DFT results

compound; symmetry; case; lab value; theory; remark; volume per atom [Å³/atom]
Ni2SmSb2; No. 129; -; -; DFT (PBEsol); not the ground state; 19.3
Ni5SbAs; No. 123; -; -; DFT (r2SCAN); -; 12.8
BiBa4LiTe3; No. 59; -; -; r²SCAN+rVV10; -; 40.1
YCa2Se; No. 129; -; -; DFT (r2SCAN); -; 33.9
Ir4TaSr2Ge3; No. 115; -; -; DFT (r2SCAN); -; 19.2
Ta7Mo; Cmmm; -; -; TM; -; 17.6
Y4Ru2Ag; R-3m; -; -; DFT (r2SCAN); -; 23.1
Cu3Rh2; No. 166; (0001) biaxial strain, ε = +0.5%; -; DFT (PBEsol); -; 12.5
InAsTe3; No. 11; -; -; hybrid DFT (HSE06); -; 43.8
Ba2TlPCl2; P-6m2; +1.5% biaxial strain in the (0001) plane; -; DFT (PBEsol); -; 33.9
Zr5Sb; No. 12; -; -; DFT (r2SCAN); -; 22.8
BiNiTe; No. 31; -; -; SevenNet-0 (machine-learned potential); -; 23.5
WTa; No. 227; -; -; DFT (r2SCAN); -; 16.8
wulfenite (PbMoO4); I41/a; -; volume = 14.90 Å³/atom (diffraction); DFT (PBE); -; 15.6
Mo3NbSe6Te2; No. 156; -; -; r²SCAN+D3(BJ); -; 22.0
Ti3Au2Zn4; C2/m; -; -; DFT (r2SCAN); -; 15.7
Ru2ScSi; No. 63; -; -; DFT (r2SCAN); -; 14.8
Mo2WZn2O8; No. 36; -; -; hybrid DFT (HSE06); -; 11.0
Al2In3As5; No. 160; +3% axial strain in the [0001] direction; -; hybrid DFT (HSE06); -; 26.6
V3KTe3; No. 2; -; -; r²SCAN+rVV10; -; 25.9
Fe6MgP4; No. 187; -; -; DFT (r2SCAN); -; 12.0
RuRhNiO6; No. 163; -; -; r²SCAN+U; -; 10.5
SnSrO3; No. 63; -1.6% axial strain in the [100] direction; unstrained SnSrO3 (Pnma): volume = 13.13 Å³/atom (diffraction); DFT (PBEsol); -; 13.0
InAgIrMg; No. 111; -; -; DFT (PBEsol); -; 16.8